{"compound": "Sc₂Rh₂Au intermetallic", "space_group": "P4/mbm", "method": "r2SCAN meta-GGA", "energy above hull [meV/atom]": 102, "cohesive energy [eV/atom]": 5.30, "states at Fermi level [per eV per atom]": 0.51, "unenhanced Sommerfeld coefficient [mJ/(mol K²)]": 6.00, "density [g/cm³]": 9.42, "formation energy with spin-orbit coupling [eV/atom]": -0.834}
{"compound": "platinum gallium tantalum oxide (PtGaTaO₆)", "space_group": "P4₂nm", "method": "r2SCAN meta-GGA", "vibrational entropy (50 K) [J/(mol K)]": 9.0, "vibrational entropy (100 K) [J/(mol K)]": 36.0, "vibrational entropy (200 K) [J/(mol K)]": 100.8, "vibrational entropy (298 K) [J/(mol K)]": 159.3, "vibrational entropy (600 K) [J/(mol K)]": 289.8, "vibrational entropy (1000 K) [J/(mol K)]": 398.7}
{"compound": "Ba2MoO5", "space_group": "Pna21", "method": "r2SCAN meta-GGA", "static bulk modulus [GPa]": 62, "bulk modulus at 0 K [GPa]": 60, "bulk modulus at 300 K [GPa]": 53, "heat capacity at constant pressure at 300 K [J/(mol K)]": 164.0, "specific heat at 300 K [J/(g K)]": 0.365}
{"compound": "molybdenum nitride (MoN)", "space_group": "Pnma", "method": "PBEsol+DMFT", "electronic heat capacity coefficient γ [mJ/(mol K²)]": 1.966}
{"compound": "TlSrPS₄", "space_group": "Pnma", "method": "r²SCAN+rVV10", "vibrational entropy (50 K) [J/(mol K)]": 47.6, "vibrational entropy (100 K) [J/(mol K)]": 104.3, "vibrational entropy (200 K) [J/(mol K)]": 188.3, "vibrational entropy (298 K) [J/(mol K)]": 247.1, "vibrational entropy (600 K) [J/(mol K)]": 361.2, "vibrational entropy (1000 K) [J/(mol K)]": 448.7}
{"compound": "PdNi2", "space_group": "P-3m1", "method": "PBEsol+DMFT", "electronic heat capacity coefficient γ [mJ/(mol K²)]": 73.41}
{"compound": "GdRuCu", "space_group": "Imma", "method": "r2SCAN meta-GGA", "energy above hull [meV/atom]": 0.0, "cohesive energy [eV/atom]": 4.98, "states at Fermi level [per eV per atom]": 0.65, "unenhanced Sommerfeld coefficient [mJ/(mol K²)]": 4.62, "density [g/cm³]": 10.4}
{"compound": "hafnium zirconium molybdenum telluride (HfZrMoTe₆)", "space_group": "P3m1", "method": "PBEsol+DMFT", "electronic heat capacity coefficient γ [mJ/(mol K²)]": 8.892}
{"compound": "yttrium silver oxide (YAgO)", "space_group": "Cmce", "method": "r2SCAN meta-GGA", "energy above hull [meV/atom]": 60, "cohesive energy [eV/atom]": 5.48, "states at Fermi level [per eV per atom]": 0.35, "unenhanced Sommerfeld coefficient [mJ/(mol K²)]": 2.46, "density [g/cm³]": 6.41}
{"compound": "Sc₃CoIn₂ intermetallic", "space_group": "P4/mmm", "method": "PBEsol+DMFT", "electronic heat capacity coefficient γ [mJ/(mol K²)]": 15.996}
{"compound": "zinc beryllium selenide (ZnBeSe₂)", "space_group": "Pna2₁", "method": "r2SCAN meta-GGA", "vibrational entropy (50 K) [J/(mol K)]": 11.2, "vibrational entropy (100 K) [J/(mol K)]": 36.8, "vibrational entropy (200 K) [J/(mol K)]": 81.6, "vibrational entropy (298 K) [J/(mol K)]": 114.4, "vibrational entropy (600 K) [J/(mol K)]": 179.2, "vibrational entropy (1000 K) [J/(mol K)]": 229.2}
{"compound": "Au9Zn4", "space_group": "I4/m", "method": "r2SCAN meta-GGA", "energy above hull [meV/atom]": 11, "cohesive energy [eV/atom]": 2.98, "states at Fermi level [per eV per atom]": 0.27, "unenhanced Sommerfeld coefficient [mJ/(mol K²)]": 8.5, "density [g/cm³]": 15.82, "formation energy with spin-orbit coupling [eV/atom]": -0.164}
{"compound": "Co8Si", "space_group": "I4/mmm", "system": "(110) surface, 5.2 Å film", "method": "PBEsol+DMFT", "electronic heat capacity coefficient γ [mJ/(mol K²)]": 266.67}
{"compound": "Pu₃O₅N", "space_group": "C2/c", "method": "r2SCAN meta-GGA", "energy above hull [meV/atom]": 56, "cohesive energy [eV/atom]": 6.30, "states at Fermi level [per eV per atom]": 0.20, "unenhanced Sommerfeld coefficient [mJ/(mol K²)]": 4.23, "density [g/cm³]": 11.81, "formation energy with spin-orbit coupling [eV/atom]": -3.165}
{"compound": "B₅N₄P", "space_group": "I4̄", "method": "PET-OMAD-S (machine-learned potential)", "entropy at 298.15 K [J/(mol K)]": 50.44}
{"compound": "CuZn₂Ga₈ intermetallic", "space_group": "C2/m", "method": "r2SCAN meta-GGA", "energy above hull [meV/atom]": 94, "cohesive energy [eV/atom]": 2.62, "states at Fermi level [per eV per atom]": 0.26, "unenhanced Sommerfeld coefficient [mJ/(mol K²)]": 6.6, "density [g/cm³]": 6.47}
{"compound": "ytterbium ruthenium rhodium silicide (Yb₂Ru₃RhSi₄)", "space_group": "P4̄m2", "method": "r2SCAN meta-GGA", "energy above hull [meV/atom]": 3, "cohesive energy [eV/atom]": 5.64, "states at Fermi level [per eV per atom]": 1.12, "unenhanced Sommerfeld coefficient [mJ/(mol K²)]": 26.4, "density [g/cm³]": 8.72, "formation energy with spin-orbit coupling [eV/atom]": -0.951}
{"compound": "MgZn4Al", "space_group": "Immm", "method": "r2SCAN meta-GGA", "energy above hull [meV/atom]": 104, "cohesive energy [eV/atom]": 1.85, "states at Fermi level [per eV per atom]": 0.28, "unenhanced Sommerfeld coefficient [mJ/(mol K²)]": 4.02, "density [g/cm³]": 5.39}
{"compound": "ZnGa5O8", "space_group": "F-43m", "method": "r2SCAN meta-GGA", "energy above hull [meV/atom]": 103, "cohesive energy [eV/atom]": 4.64, "states at Fermi level [per eV per atom]": 0.08, "unenhanced Sommerfeld coefficient [mJ/(mol K²)]": 2.7, "density [g/cm³]": 6.06}
{"compound": "ZrTiAl₆ intermetallic", "space_group": "P6̄m2", "method": "PBEsol+DMFT", "electronic heat capacity coefficient γ [mJ/(mol K²)]": 14.712}
{"compound": "beryllium telluride (BeTe)", "space_group": "R3̄m", "method": "r²SCAN+rVV10", "isochoric heat capacity (50 K) [J/(mol K)]": 14.0, "isochoric heat capacity (100 K) [J/(mol K)]": 23.6, "isochoric heat capacity (200 K) [J/(mol K)]": 36.4, "isochoric heat capacity (298 K) [J/(mol K)]": 42.4, "isochoric heat capacity (600 K) [J/(mol K)]": 47.8, "isochoric heat capacity (1000 K) [J/(mol K)]": 49.0}
{"compound": "Sc₄N₂Se₃", "space_group": "C2/m", "method": "r2SCAN meta-GGA", "vibrational entropy (50 K) [J/(mol K)]": 18.0, "vibrational entropy (100 K) [J/(mol K)]": 67.5, "vibrational entropy (200 K) [J/(mol K)]": 162.0, "vibrational entropy (298 K) [J/(mol K)]": 234.0, "vibrational entropy (600 K) [J/(mol K)]": 377.1, "vibrational entropy (1000 K) [J/(mol K)]": 488.7}
{"compound": "B2 ScAu", "method": "r2SCAN meta-GGA", "energy above hull [meV/atom]": 0.0, "cohesive energy [eV/atom]": 4.58, "states at Fermi level [per eV per atom]": 0.59, "unenhanced Sommerfeld coefficient [mJ/(mol K²)]": 2.76, "density [g/cm³]": 10.37, "formation energy with spin-orbit coupling [eV/atom]": -0.888, "experiment": "formation enthalpy -152 kJ/mol"}
{"compound": "Pt₃Mn₄ intermetallic", "space_group": "R3", "system": "at 20 gigapascals", "method": "PBEsol+DMFT", "remark": "not the ground state", "electronic heat capacity coefficient γ [mJ/(mol K²)]": 54.999}